Simulation summary

Compound	Space group	Case	Functional	Remark	Atomic volume [Å3/atom]	expt.
Hf3TiIn	Imm2	+3% uniaxial strain along [100]	HSE	-	21.5	-
BiCaCu	No. 129	-	GGA-PBEsol	-	23.6	-
ThOs2Si2	I4/mmm	-	rev-vdW-DF2	-	17.4	-
Se<sub>2</sub>TeY<sub>2</sub>	No. 71	-	r2SCAN+rVV10	-	31.6	-
As<sub>5</sub>PZn<sub>8</sub>	No. 216	-	r²SCAN	-	20.2	-
PtAg2In	I-4m2	-	r2SCAN+SOC	-	17.4	-
Zr2VRu5B2	P4/mbm	-	r²SCAN	-	13.3	-
O<sub>3</sub>W	No. 14	-	r²SCAN	-	13.4	O3W (P4/nmm): volume = 13.83 Å³/atom (diffraction)
AtOTl<sub>3</sub>	No. 194	-	r2SCAN+rVV10	-	29.2	-
Mo<sub>2</sub>O<sub>6</sub>TiV	No. 146	biaxially strained by +2.4% in the (0001) plane	PET-OMat-S (machine-learned potential)	-	12.0	-
O<sub>2</sub>SbTi<sub>3</sub>	No. 164	under 12 GPa pressure	r2SCAN+SOC	-	12.1	-
CuP<sub>2</sub>Sc	No. 129	-	r²SCAN	-	15.0	-
Cs<sub>2</sub>F<sub>3</sub>O<sub>3</sub>Tc	No. 186	-	r2SCAN+rVV10	-	18.5	-
NaCrPuO6	P21/c	-	r²SCAN	-	14.4	-
rutile O<sub>2</sub>V	-	-	GGA-PBEsol	-	9.6	volume = 9.77 Å³/atom (diffraction)
Ag<sub>2</sub>SnTe<sub>4</sub>Zn	No. 82	biaxially strained by +2.25% in the (001) plane	r2SCAN+SOC	-	32.7	-
OsHBr6	C2/m	at 2 GPa	rVV10	-	24.3	-
AlHfScZn	No. 99	-	r²SCAN	-	18.4	-
ClINi<sub>2</sub>S<sub>2</sub>	No. 25	-	r2SCAN+rVV10	-	20.2	-
ScInN	P3m1	-	r²SCAN	-	16.8	-
Ca<sub>4</sub>O<sub>19</sub>Sb<sub>6</sub>	No. 197	-	r²SCAN	-	13.6	-
MnZnSe2	R-3m	-	LDA	not the ground state	18.2	-
Sn8Ge4Pb3Si	Pm	-	r²SCAN	-	31.9	-
Ni<sub>4</sub>Pt<sub>3</sub>Zn	No. 51	-	r²SCAN	-	12.8	-